Calculations on CaIrIn2Al2 [Pmma] with DFT-r2SCAN yield a volume of 20.6 Å3/atom.

Calculations on ordered Sn0.5Si0.5O2 [#65] with rigid-ion Morse (force field) yield a volume of 10.1 Å3/atom.

With DFT-r2SCAN, we obtain for Zr5ScN6 [#12] a volume of 11.9 Å3/atom.

With SevenNet-l3i5 (machine-learned potential), we obtain for Sn3AsO4F3 [R3] a volume of 20.2 Å3/atom.

Calculations on PSeCl [#11] with rev-vdW-DF2 yield a volume of 22.8 Å3/atom.

Calculations on LiCr3O8 [C2/m] with DFT-HSE06 yield a volume of 12.0 Å3/atom.

With DFT-PBEsol, we obtain for BaSrS2O8 [R-3] (at 10 GPa) a volume of 12.4 Å3/atom.

Calculations on Cu3Au4 [#139] with EAM (force field) (remark: doubtful: it relaxed to a cell whose proportions differ from the given one's by over 8%) yield a volume of 14.9 Å3/atom.

With DFT (LDA), we obtain for Cs2Cd2SbBi [P4mm] a volume of 34.4 Å3/atom.

Calculations on ordered AlP0.4As0.6 [#119] (at 1.5 gigapascals) with DFT (LDA) yield a volume of 21.0 Å3/atom.

With DFT-r2SCAN, we obtain for AcGeRuO6 [P-31c] a volume of 13.5 Å3/atom.

With DFT-r2SCAN, we obtain for PdMnSi [#189] a volume of 14.3 Å3/atom.

Calculations on CuRhSr [#12] with DFT-r2SCAN yield a volume of 21.4 Å3/atom.

Calculations on ZnPtTi [#63] with DFT-r2SCAN yield a volume of 15.3 Å3/atom.

Calculations on Hf2O3Se [#11] with r²SCAN+rVV10 yield a volume of 14.3 Å3/atom.

With r²SCAN+U, we obtain for Cu3Mn(PO4)4 [Pm] a volume of 12.3 Å3/atom.

Calculations on NiPt5Fe6 [#71] (under biaxial strain of +2% in the (100) plane) with EAM (force field) yield a volume of 12.6 Å3/atom.

Calculations on AlMgLa3BaO8 [#38] with DFT-r2SCAN yield a volume of 13.6 Å3/atom.

Calculations on Y3PdLiAg [I4/mmm] with BEEF-vdW yield a volume of 23.7 Å3/atom.

Calculations on PdY5S4 [#12] with DFT-r2SCAN yield a volume of 21.8 Å3/atom.

Experimentally, CuTbSb2 (P4/nmm) has a volume of 22.33 Å³/atom (diffraction). With DFT-r2SCAN, we obtain for CuTbSb2 [#129] a volume of 22.8 Å3/atom.

Calculations on SnMn8 [#139] (-1% uniaxial deformation along [001]) with DFT-r2SCAN yield a volume of 11.5 Å3/atom.

Calculations on ZnMg3S3Te [#6] with DFT-r2SCAN yield a volume of 24.1 Å3/atom.

With r²SCAN+SOC, we obtain for AgCu3Mg2Ca6 [#107] a volume of 25.6 Å3/atom.